| crystal | space group | case | theory | volume per atom (PBE) [A^3/atom] | formation energy ΔE_f at the Perdew–Burke–Ernzerhof level [eV atom⁻¹] | measured |
|---|---|---|---|---|---|---|
| barium difluoride | #129 | compare: structure | GGA-PBE | 18.81 | -3.816 | BaF2 (Fm-3m): volume = 19.86 Å³/atom (diffraction), formation enthalpy = -1207.1 kJ/mol (298 K) |
| Bi2CaMg2 | #194 | compare: structure | GGA-PBE | 31.36 | -0.511 | Bi2CaMg2 (P-3m1): volume = 29.57 Å³/atom (173 K, diffraction) |
| AlSrZn4 | #65 | compare: mixture | GGA-PBE | 19.24 | -0.227 | - |
| lithium borofluoride | #141 | compare: structure | GGA-PBE | 10.82 | -2.909 | LiBF4 (P3121): volume = 12.67 Å³/atom (200 K, diffraction), formation enthalpy = -1838.4 kJ/mol (298 K) |
| LuNS2Zr | #14 | compare: mixture | GGA-PBE | 18.01 | -1.783 | - |